Computed values

KNaCeBr₆ in P4₂nm by r2SCAN+rVV10 shifted to the HSE06 gap → n⊥c (λ = 589 nm) 1.96, refractive index along the c axis at 589 nm 1.97
In in I4/mmm by PBEsol → V/N 25.6 Å3/atom [lab value: volume 26.14 Å³/atom (diffraction)]
Y₆AgGe₂ in P6̄2m by r2SCAN → net spin moment 0.41 μB per atom
Bi₃AsSe₃ in P2₁/m, neutral selenium vacancy by r2SCAN → change in net spin moment caused by a single vacancy 0.00 μ_B
PuPt (110) surface in Cmcm, top layer Pt, then Pu by r2SCAN → magnetization integrated within the sphere around each topmost Pu atom 5.00 μ_B
BaCrF5 in P212121, at 600 K by r2SCAN+U → median MFP of heat-carrying phonons 4.3 nm, median heat-carrier speed 2.1 km s⁻¹, median phonon scattering time for heat-carrying modes 2.0 ps
Cu₄Ga₃AlSe₈ in P1 by r2SCAN → strongest infrared line wavenumber 344 cm-1, IR intensity of the most intense mode 331 km/mol, total IR intensity 2785 km/mol, wavenumber of the highest-lying longitudinal polar phonon 363 cm-1
BaSi₆ON₈ in Imm2, nitrogen vacancy, crystallographic site 4c, frac. coords. [0.23, 0, 0.44] by r2SCAN with HSE06 band edges (remark: further charges may be stable) → 0–0 transition energy for hole capture starting from charge state 0 3.71 eV, lattice relaxation energy for hole capture by the 0 charge state 1.09 eV, avg. phonon energy (h⁺ capture at q = 0) 69 meV, lower limit of the Huang-Rhys parameter for hole capture at q = 0 15.7, classical barrier for nonradiative hole capture in charge state 0 1.58 eV, luminescence band maximum for radiative capture of a hole by the defect with charge 0 2.62 eV
BaIrO₃ in C2/c, neutral oxygen vacancy, 8f (0.28, 0.24, 0.74), under oxygen-rich growth conditions by r2SCAN → energy of formation with atoms fixed at their unrelaxed positions 3.46 eV, ΔM_net 0.0 μ_B
MnPtAsO₆ in C2/c, at 300 kelvin by r2SCAN+U → median group velocity vg of the heat carriers in the direction of maximum thermal conductivity 2.9 km s⁻¹, median phonon lifetime (heat-carrying modes, κ_max direction) 14 ps
Rb₃Ce₂NpS₆ in C2/m by r2SCAN+rVV10 → depth of the opposite-spin VBM below the overall VBM 2.18 eV, energy of the other spin channel's band edge above the conduction band minimum 0.26 eV
PdSeS in P3m1 by r2SCAN+rVV10 → average partial charge on palladium by Bader partitioning 0.41 e, average partial charge on selenium by Bader partitioning -0.04 e, average partial charge on sulfur by Bader partitioning -0.37 e
FrCl in Pm-3m by r2SCAN+rVV10 → distance between the nearest francium and chlorine atoms 3.61 Å
PmOI in P4/nmm by HSE06 (remark: 4f levels left out) → theoretical band gap 4.64 eV
Ta₃HfO₈ in Pmmm by PBEsol (remark: doubtful: the cell isn't fully relaxed) → DOS near EF (about ±0.4 eV) 0.883 states/eV per atom, energy relative to the I4/mmm ordering 0.671 meV atom⁻¹
Sr13Ca3 in Amm2 by r2SCAN → Bader volume averaged over Sr sites 49.2 Å^3, Bader volume averaged over Ca sites 75.8 Å^3
SnSi9 in Imm2 by r2SCAN → theoretical band gap 0.39 eV
AgHgSe in C2/m by r2SCAN → theoretical band gap 0.96 eV
LaSc2S4 in Cmcm by r2SCAN → absorption cross section per unit volume of a small sphere in water from 400 to 700 nm 2.0 μm²/μm³, absorption cross section per unit volume of a small sphere in water from 700 to 1350 nm 14 μm²/μm³
NaVTe₂ in C2/m by r2SCAN+rVV10 → V-projected spin moment magnitude from a calculation with spin-orbit coupling 2.14 μ_B, net spin moment μS from a spin-orbit calculation 2.11 μB per formula unit
C₃H₆K₂N₁₀O₄ in P1̄ by r2SCAN+rVV10 → energy separation between the two highest valence bands 0.11 eV
KPt4B4 in I4/m by r2SCAN → average partial charge on potassium by Bader partitioning 0.76 e, average partial charge on platinum by Bader partitioning -0.66 e, average partial charge on boron by Bader partitioning 0.47 e
RbY(SeO₃)Cl₂ in P1̄, hole carriers by HSE06+SOC (remark: The holes are so heavy that they may hop rather than move in bands, which the calculation assumes) → Seebeck coefficient α for a doping density of 1e+18/cm³ at 900 K 831 μV K⁻¹, Seebeck coefficient α for a doping density of 1e+19/cm³ at 900 K 632 μV K⁻¹, Seebeck coefficient α for a doping density of 1e+20/cm³ at 900 K 434 μV K⁻¹, Seebeck coefficient α for a doping density of 1e+21/cm³ at 900 K 238 μV K⁻¹
BaYMnH₆ in F4̄3m by HSEsol → formation energy from the elements -0.43 eV/atom